First-principles data

Compound & Space group & Case & Functional & Surface ionization energy [eV] & experimental value \\
\hline
ceria (cerium(IV) oxide) & - & (1 1 0) surface, a half-occupied layer of CeO$_2$ termination above CeO$_2$, from the bulk band edges & DFT-HSE06 & 6.55 & CeO2 (Fm-3m): surface ionisation energy 7.55 eV (film, (111) face, photoelectron spectroscopy) \\
CsVF$_4$ & P2/c, No. 13 & (0 1 0) surface, Cs termination above Cs and 4 F, from the bulk band edges & DFT-HSE06 & 4.63 & - \\
In2MnNiO6 & P21/c & (010) surface, 10.6 Å film & PBEsol+U & 6.27 & - \\
SrMnSbF & P4/nmm, No. 129 & (1 0 1) surface, Sr termination above MnF, from the bulk band edges & DFT-r2SCAN & 2.85 & - \\
tantalum(V) oxide & Pbam, No. 55 & (1 1 0) surface, O termination above O and Ta, from the bulk band edges & DFT-r2SCAN & 7.66 & - \\
calcium titanium oxide & R-3, No. 148 & (01-12) surface & DFT-r2SCAN & 5.70 & - \\
Ca2SiO3(OH)2 & Pbca & (001) surface, ending in Ca over O, from the bulk band edges & DFT-r2SCAN & 6.08 & - \\
AgAlTeS & I212121 & (101) surface, ending in Ag over S, from the bulk band edges & r2SCAN+rVV10 & 5.61 & - \\